We ran r2SCAN+rVV10 with HSE06 band edges on a film of hexagonal BaTiSi3O9 (11-20) on monoclinic Ta2O5 (100) and found that its barrier height for holes going from BaTiSi3O9 to Ta2O5 is -0.36 eV and its barrier height for electrons going from Ta2O5 to BaTiSi3O9 is 0.02 eV.
We ran DFT (r2SCAN) on orthorhombic V4CrRu3 in Pmmm and found that its zz component of the Cr electric-field-gradient tensor in its principal axis system is -2.21 ×10²¹ V/m², its Cr-site field-gradient asymmetry parameter is 0.02, its unsigned quadrupole coupling constant (QCC) of Cr is 8.01 MHz and its position of the highest-frequency peak in the chromium NQR spectrum is 4.01 MHz.
We ran BEEF-vdW on Tl in P63/mmc and found that its bulk modulus B0 is 23 GPa. Experimentally, Tl (P63/mmc) has a bulk modulus of 35.9 GPa (hcp).
When rhombohedral Tl3Ac3US8 in R-3m is calculated with r2SCAN+rVV10, the calculated energy gap is 0.60 eV.
When monoclinic Zr2Mn4Ga3C3 in C2/c is calculated with DFT (r2SCAN), the n(Ga 4p) per atom summed over filled states is 2.4, the occupied Ga 4p band center relative to the Fermi level is -3.80 eV, the n(C 2p) per atom summed over filled states is 3.4 and the occupied C 2p band center relative to the Fermi level is -4.28 eV.
When tetragonal Nb4N5 in I4/m is calculated with DFT-PBEsol, the volume per atom is 11.0 Å³ per atom. Experimentally, Nb4N5 (I4/m) has a volume of 11.28 Å³/atom (diffraction).
When Sr6Si2ON in Fm-3m is calculated with r2SCAN+rVV10, the plasma energy ħω_p is 2.31 eV, the Fermi velocity vF (rms) is 3.09 ×10⁵ m/s and the product of electrical resistivity ρ and carrier mean free path λ is 33.0 ×10⁻¹⁶ Ω m².
We ran vdW-DF3-opt2 on Heusler Mn2VAl in Fm-3m and found that its net spin moment is 0.49 μB/atom. Experimentally, it has a saturation moment per atom of 0.455 μB (L2_1).
We ran DFT (r2SCAN) on cubic Hf2MnPd in Fm-3m and found that its ε2^inter(0.5 eV) is 43, its ε2^inter(0.75 eV) is 31, its ε2^inter(1 eV) is 43, its ε2^inter(1.25 eV) is 37, its ε2^inter(1.5 eV) is 28 and its ε2^inter(2 eV) is 20.
We ran DFT (r2SCAN) on orthorhombic VRu5 in Cmmm (using the VNi5 cell parameters) and found that its minimum optical phonon frequency ω_min at the Γ point (imaginary modes negative) is 223.1 cm⁻¹.
We ran DFT (r2SCAN) on orthorhombic Zr3RhC in Cmcm and found that its n(Zr 4d) per atom summed over filled states is 2.9, its occupied Zr 4d band center relative to the Fermi level is -2.16 eV, its n(Rh 4d) per atom summed over filled states is 8.3, its occupied Rh 4d band center relative to the Fermi level is -2.86 eV, its n(C 2p) per atom summed over filled states is 3.3 and its occupied C 2p band center relative to the Fermi level is -2.98 eV.
When MgCdIn4O8 in F-43m is calculated with DFT (r2SCAN), the orientation-averaged phonon thermal conductivity at 300 K is 14.00 W m-1 K-1 and the isotopically pure lattice thermal conductivity κ_pure at 300 K, averaged over x, y and z is 14.11 W m-1 K-1.
We ran DFT (r2SCAN) on triclinic Zn4Al3 in P-1 and found that its DOS at the Fermi level is 0.28 per eV per atom.
We ran phonons at Γ and the response to a field (r2SCAN) on orthorhombic AgMg2GaS4 in Pmn21 (temperature: 600, bands: hse06, carriers: holes, doping: 19) and found that its εs (AMSET input) is 7.3 and its effective polar phonon frequency in energy units is 45 meV.
We ran r2SCAN+U on cubic Ba2FeNbO6 in Fm-3m (600 K) and found that its median mean free path of heat carriers is 4.9 nm, its median group velocity vg of the heat carriers is 3.1 km s⁻¹ and its median heat-carrier lifetime is 2.3 ps.
We ran r2SCAN+rVV10 with HSE06 band edges on a film of orthorhombic BaPdS2 (110) on cubic ZnS (110) and found that its barrier height for holes going from BaPdS2 to ZnS is 1.25 eV and its barrier height for electrons going from ZnS to BaPdS2 is -0.95 eV.
We ran r2SCAN+rVV10 on tetragonal Rb2HgO2 (001) covered by cubic TiN (100), lattice match 2 (remark: this method failed a lab check: work of separation) and found that its work of separation W_sep is 0.375 J/m2.
We ran DFT (r2SCAN) on Ta6RhPt in Pm-3 and found that its C11 is 465 GPa, its C12 is 127 GPa and its C44 is 87.5 GPa.
We ran r2SCAN+rVV10 on monoclinic Cu6Sn5 (100) covered by orthorhombic ZrSi (001) and found that its work of separation W_sep is 2.35 J/m2, its shortest interatomic distance across the interface is 2.34 Å and its work function difference (ZrSi minus Cu6Sn5) is -0.898 eV.
We ran DFT (r2SCAN) on monoclinic PdPt2Sn4 in C2/m and found that its average Bader charge of Pd is -0.59 e, its average Bader charge of Pt is -1.07 e and its average Bader charge of Sn is 0.68 e.
We ran hybrid DFT (HSE06) on the sulfur vacancy in monoclinic MgBe2S3 in Cc (Wyckoff site 4a, x = 0.36, y = 0.23, z = 0.63) (remark: further charges may be stable) and found that its (2+/+) double donor level above the valence band is 2.25 eV, its (2+/+) double donor level below the conduction band is 1.87 eV, its (+/0) donor level above the valence band is 2.52 eV and its (+/0) donor level below the conduction band is 1.60 eV.
When CsCl-type MnPd ((111) in-plane biaxial strain of -3%) is calculated with DFT-PBEsol (remark: not the ground state; doubtful), the ⟨vF⟩ is 4.764 10⁵ m/s.
When tetragonal Li2VF6 in P42/mnm is calculated with r2SCAN+U, the Curie–Weiss temperature is 0.66 K.
When orthorhombic Pr3Au5In in Pmn21 is calculated with DFT (r2SCAN), the E_form is -0.82 eV atom⁻¹.
We ran DFT (r2SCAN) on tetragonal CaCu8Sb4 in I4/m and found that its Ca 3d PDOS at EF (states/eV/Ca atom) is 0.18, its Cu 3d PDOS at EF (states/eV/Cu atom) is 0.11, its Sb 5s PDOS at EF (states/eV/Sb atom) is 0.024 and its Sb 5p PDOS at EF (states/eV/Sb atom) is 0.51.
When KLaSiO4 in Pnma is calculated with DFT (r2SCAN), the shortest Si–O bond length is 1.63 Å, the shortest La–O bond length is 2.48 Å and the shortest K–O bond length is 2.60 Å.
We ran r2SCAN+U on RbMn2PuI8 in P-3 and found that its zz component of the Rb electric-field-gradient tensor in its principal axis system is 1.15 ×10²¹ V/m², its Rb-site field-gradient asymmetry parameter is 0.05, its unsigned quadrupole coupling constant (QCC) of Rb is 3.70 MHz, its position of the highest-frequency peak in the rubidium NQR spectrum is 1.85 MHz, its zz component of the Mn electric-field-gradient tensor in its principal axis system is -2.92 ×10²¹ V/m² and its Mn-site field-gradient asymmetry parameter is 0.01.
When monoclinic DyMoO4F in P21/c is calculated with DFT (r2SCAN), the high-frequency dielectric constant ε∞ is 3.50, the lattice contribution to the permittivity ε_latt is 6.36, the RI is 1.87, the birefringence is 0.048, the sub-bandgap reflectance is 0.092 and the αel is 10.6 Å³ per formula unit.
We ran DFT (r2SCAN) on KLi2SnF8 in P-1 and found that its me* (DOS) is 5.6 m₀, its effective conduction band density of states (300 K) is 3.3e+20 cm⁻³, its energy separation to the next conduction band of the same spin is 3.97 eV, its energy of the opposite-spin conduction band minimum above the CBM is 3.56 eV, its effective mass (holes) is 27 m₀ and its hole DOS mass mdh is 13 m₀.
We ran r2SCAN+rVV10 on PbInSeI in R3m and found that its zz component of the Se electric-field-gradient tensor in its principal axis system is -3.86 ×10²¹ V/m², its Se-site field-gradient asymmetry parameter is 0.00, its zz component of the I electric-field-gradient tensor in its principal axis system is 13.7 ×10²¹ V/m², its I-site field-gradient asymmetry parameter is 0.00, its unsigned quadrupole coupling constant (QCC) of I is 229 MHz and its position of the highest-frequency peak in the iodine NQR spectrum is 68.6 MHz.
We ran hybrid DFT (HSE06) on Sr2SiAl7 in P-4m2 and found that its calculated energy gap is 0.00 eV.
When Rb2SrCdF6 in Fm-3m is calculated with r2SCAN shifted to the HSE06 gap, the long-wavelength limit of the optical refractive index n∞ is 1.45, the high-frequency dielectric constant ε∞ is 2.10, the index of refraction at 589 nm is 1.46, the Abbe number is 88, the threshold energy for direct absorption of 1 per micrometer is 7.33 eV and the calculated onset energy in excess of the band gap Eg is 0.56 eV.